TaNi2Zn [Fm-3m] was studied in r2SCAN meta-GGA, where its E_hull equals 24 meV per atom, its crystal binding energy relative to isolated atoms equals 4.94 eV per atom, its DOS at the Fermi level equals 0.81 per eV per atom, its γ_band equals 7.68 mJ/(mol K²), its calculated density equals 11.77 g/cm3 and its formation energy per atom including spin-orbit coupling equals -0.258 eV per atom. Within PBEsol+DMFT, VO [R-3m] (started as C2/m) is found to have a γ of 6.362 mJ/(mol K²). Within r2SCAN+rVV10, CdZnSe2 [P3m1] is found to have a heat capacity C_v at 50 K of 39.2 J/(mol K), a heat capacity C_v at 100 K of 70.8 J/(mol K), a heat capacity C_v at 200 K of 90.8 J/(mol K), a heat capacity C_v at 298 K of 95.6 J/(mol K), a heat capacity C_v at 600 K of 98.8 J/(mol K) and a heat capacity C_v at 1000 K of 99.2 J/(mol K). Measurements on NiPt (P4/mmm) find a formation enthalpy of -19 kJ/mol (298 K, calorimetry). Measurements on Pt0.5Ni0.5 (alloy, disordered fcc, Fm-3m) find a Sommerfeld coefficient of 12.81 mJ/(mol K²) (polycrystal, disordered, low-temperature specific heat). Within r2SCAN meta-GGA, NiPt [R-3m] is found to have an E_hull of 20 meV per atom, a crystal binding energy relative to isolated atoms of 5.28 eV per atom, a DOS at the Fermi level of 0.61 per eV per atom, a γ_band of 2.88 mJ/(mol K²), a calculated density of 15.74 g/cm3 and a formation energy per atom including spin-orbit coupling of -0.105 eV per atom. In experiments on Au (phase not stated), the heat capacity is 25.4 J/(mol K) (293 K, listed as c_v). Within r2SCAN+rVV10, quasi-harmonic to first order, at constant pressure, with the electrons' part, if any, Au [P63/mmc] is found to have a r2SCAN-calculated heat capacity Cp at 300 K of 25.2 J/(mol K). Within r2SCAN meta-GGA, CeMgNi2As2 [P-3m1] is found to have an E_hull of 23 meV per atom, a crystal binding energy relative to isolated atoms of 4.29 eV per atom, a DOS at the Fermi level of 0.65 per eV per atom, a γ_band of 9.24 mJ/(mol K²) and a calculated density of 7.09 g/cm3. BaPt(AsO4)2 [P-3] was studied in r2SCAN meta-GGA, where its vibrational contribution to the entropy at 50 K equals 25 J/(mol K), its vibrational contribution to the entropy at 100 K equals 77 J/(mol K), its vibrational contribution to the entropy at 200 K equals 174 J/(mol K), its vibrational contribution to the entropy at 298 K equals 252 J/(mol K), its vibrational contribution to the entropy at 600 K equals 426 J/(mol K) and its vibrational contribution to the entropy at 1000 K equals 569 J/(mol K). Within PBEsol, harmonic, V3N2 [R-3c] is found to have a top-to-bottom frequency ratio of the lowest-lying gap in the PBEsol phonon spectrum (1 when there is no gap) of 1.43, a zero-point vibrational energy calculated with PBEsol of 74.9 meV per atom, a PBEsol vibrational entropy S_vib at 298 K of 77.0 J/(mol K) and a ρc_v (PBEsol, harmonic, 298 K) of 3.142 MJ/(m³·K).